Simulation summary

r²SCAN+U predicts that Sr7Mn4O13 (P2_1/c, #14) has a calculated bandgap of 2.5 eV.
r²SCAN gives Au2InSb (Pm, #6) a R(450 nm) of 76 %, a R(550 nm) of 76 %, a R(633 nm) of 79 % and a R(650 nm) of 80 %.
HSE06 gives a (100) slab of LiHSO4 (P2_1/c, #14) (outermost layer H, subsurface O and S, from the bulk band edges) a surface electron affinity of 0.1 eV.
HSEsol gives Nb2Pd (P4/nmm) a N(E) within ~0.2 eV of EF of 0.634 states/eV per atom.
r²SCAN with HSE06 band edges gives a vacancy on the Na sublattice in KNaSmTaO5 (P4/nmm, #129) a no. of unpaired e⁻ (charge +3) of 2, a no. of unpaired e⁻ (charge +2) of 1, a no. of unpaired e⁻ (charge +1) of 0.00, a no. of unpaired e⁻ (charge 0) of 1 and a no. of unpaired e⁻ (charge -1) of 0.00.
r²SCAN+D3(BJ) predicts that wurtzite-stannite ZnAg2SiS4 has a volume of 20 Å³ per atom.
r²SCAN predicts that the (150) surface of LuCu (Cmcm) has a vacuum work function of 3.3 eV.
PET-MAD-S 1.6 (machine-learned potential) predicts that Ta3Pd2 (I4/mmm, #139) has a formation energy per atom of -0.3 eV per atom.
r²SCAN gives Sc2Hf3N4 (P-3m1, #164) a one-dimensional rms displacement of Sc atoms at 0 K of 0.038 Å, a one-dimensional rms displacement of Hf atoms at 0 K of 0.027 Å and a one-dimensional rms displacement of N atoms at 0 K of 0.051 Å.
r²SCAN+U gives BaSrNi4V4O16 (I-4c2) a mean atoms-in-molecules (AIM) charge on Ba of 1.64 e, a mean atoms-in-molecules (AIM) charge on Sr of 1.69 e, a mean atoms-in-molecules (AIM) charge on Ni of 1.40 e, a mean atoms-in-molecules (AIM) charge on V of 2.26 e and a mean atoms-in-molecules (AIM) charge on O of -1.12 e.
r²SCAN gives Y2MgAu3Al4 (P-4m2) an yttrium electric field gradient (Vzz) of 5.20 ×10²¹ V/m², a η of the EFG at Y of 0.35, a magnesium electric field gradient (Vzz) of -0.81 ×10²¹ V/m², a η of the EFG at Mg of 0.00, a magnitude of CQ(Mg) of 3.92 MHz and a maximum magnesium nuclear quadrupole resonance (NQR) frequency of 1.18 MHz.
HSE06 gives alpha-cristobalite SiO2 (P4_12_12, #92) a calculated bandgap of 7.4 eV. When SiO2 (phase not stated) is measured, the band gap is 9.0 eV (indirect).
r²SCAN with HSE06's shift predicts that La0.55Zr0.37Y0.08O0.86N0.55 glass (remark: a learned potential made the glass) has a calculated Eg (Tauc) of 3.171 eV and an index of refraction (n) for 633 nm light of 2.390.
HSE06 predicts that a H interstitial in Hf33.33O66.67 glass (remark: this method failed its lab check; a learned potential made the glass) has a SD of the (+1/-1) level above EV over sites of 0.23 eV.
HISS predicts that a (100) slab of ordered InAs0.2Sb0.8 (Imm2, #44) (9.1 Å thick film) has a surface electron affinity of 3.7 eV.
HSE06 gives InGaS3 (P1, #1) a calculated smallest direct band-gap energy Eg,dir of 1.63 eV and a calculated E_gap with SO coupling of 1.63 eV. Measurements on InGaS3 (P61) find a band gap of 2.73 eV (imaging spectroscopic ellipsometry).